First-principles data

Formula & Space group & measured & Theory & Result \\
\hline
Mn$_5$Si$_3$O$_{12}$ & Ia$\bar{3}$d & - & rVV10 & shear modulus of a randomly oriented polycrystal 49.6 GPa; aggregate Young's modulus 133 GPa; polycrystalline Poisson's ratio ν 0.342 \\
LuNi$_2$B$_2$C (lutetium nickel borocarbide) & I4/mmm & C11 293.9 GPa (77 K, ultrasonic phase method), C12 163.4 GPa (77 K, ultrasonic phase method) & HSE06+D3 & shear modulus of a randomly oriented polycrystal 81.4 GPa; aggregate Young's modulus 217 GPa; polycrystalline Poisson's ratio ν 0.331; elastic stiffness constant C$_{11}$ 307 GPa; elastic stiffness constant C$_{12}$ 176 GPa; elastic stiffness constant C$_{13}$ 164 GPa \\